With PET-OMat-S (machine-learned potential), we obtain for trigonal BaW<sub>2</sub>O<sub>6</sub> [P-31m, no. 162] a cell volume per atom of 16.4 Å³ per atom.

Calculations on Mn2InGe [P4/mmm] with rev-vdW-DF2 yield a cell volume per atom of 14.6 Å³ per atom.

With r2SCAN, we obtain for RbLa3Hf4Sb2Te2O24 [P1] a cell volume per atom of 13.6 Å³ per atom.

Calculations on orthorhombic SrPtSn<sub>2</sub> [Immm, no. 71] with r2SCAN yield a cell volume per atom of 25.5 Å³ per atom.

With r2SCAN+U, we obtain for orthorhombic Fe<sub>2</sub>PaF<sub>11</sub> [Ibam, no. 72] a cell volume per atom of 13.3 Å³ per atom.

Calculations on monoclinic Li<sub>3</sub>Fe<sub>3</sub>O<sub>8</sub> [C2/m, no. 12] with r2SCAN+U yield a cell volume per atom of 9.8 Å³ per atom.

With PET-OMat-S (machine-learned potential), we obtain for triclinic Co<sub>2</sub>FePtNi<sub>4</sub>Pd<sub>4</sub> [P1, no. 1] a cell volume per atom of 13.0 Å³ per atom.

With r2SCAN, we obtain for Ti3NiPd3As4 [Pm] a cell volume per atom of 16.1 Å³ per atom.

With r2SCAN, we obtain for CuSbS [Pnma] a cell volume per atom of 22.5 Å³ per atom.

Calculations on trigonal SrBi<sub>2</sub>O<sub>6</sub> [P-31m, no. 162] with r2SCAN+D3 yield a cell volume per atom of 15.8 Å³ per atom. Measurements on it find a volume of 15.77 Å³/atom (diffraction).

Calculations on rhombohedral CuGePTe [R3m, no. 160] with HSEsol yield a cell volume per atom of 22.4 Å³ per atom.

With MACE-MPA-0 (machine-learned potential), we obtain for monoclinic Nb<sub>4</sub>InGa [C2/m, no. 12] a cell volume per atom of 18.3 Å³ per atom.

With r2SCAN, we obtain for orthorhombic La<sub>12</sub>Co<sub>5</sub>Bi [Immm, no. 71] a cell volume per atom of 29.0 Å³ per atom.

Calculations on monoclinic LiGeTaO<sub>5</sub> [P2<sub>1</sub>/c, no. 14] with r2SCAN yield a cell volume per atom of 12.6 Å³ per atom. In the lab, it shows a volume of 12.50 Å³/atom (173 K, diffraction).

With r2SCAN, we obtain for TbYO2(OH)2 [Pm] a cell volume per atom of 11.1 Å³ per atom.

Calculations on monoclinic Y<sub>3</sub>Pd<sub>2</sub>Zn<sub>4</sub> [C2/m, no. 12] with r2SCAN yield a cell volume per atom of 19.8 Å³ per atom.

Calculations on triclinic Sb<sub>6</sub>Se<sub>4</sub>S<sub>2</sub>Te<sub>3</sub> [P-1, no. 2] with PET-OMat-S+D3(BJ) (machine-learned potential) (remark: doubtful: it relaxed to a cell whose proportions differ from the given one's by over 8%) yield a cell volume per atom of 27.7 Å³ per atom.

Calculations on Fe3Al2Si4 [Cmcm] with BLYP yield a cell volume per atom of 13.0 Å³ per atom. In the lab, it shows a volume of 12.81 Å³/atom (293 K, diffraction).

With PET-MAD-S 1.6 (machine-learned potential), we obtain for monoclinic B<sub>2</sub>SbAs [Cm, no. 8] (ordering with Cm symmetry, 44% of pairs unlike) a cell volume per atom of 15.9 Å³ per atom.

With r2SCAN, we obtain for CdHg2Zn2Se5 [Imm2] a cell volume per atom of 26.5 Å³ per atom.

With r2SCAN, we obtain for monoclinic RbFeTaSe<sub>3</sub> [P2<sub>1</sub>/m, no. 11] a cell volume per atom of 24.3 Å³ per atom.

Calculations on cubic Y<sub>6</sub>SnSiC<sub>2</sub> [Fm-3m, no. 225] with LAK yield a cell volume per atom of 23.3 Å³ per atom.

Calculations on triclinic C<sub>16</sub>H<sub>12</sub>N<sub>2</sub>O<sub>4</sub>PbS [P-1, no. 2] with r2SCAN+rVV10 yield a cell volume per atom of 10.0 Å³ per atom.

With MACE-MPA-0 (machine-learned potential), we obtain for cubic AlVO<sub>4</sub> [Fd-3m, no. 227] a cell volume per atom of 11.4 Å³ per atom.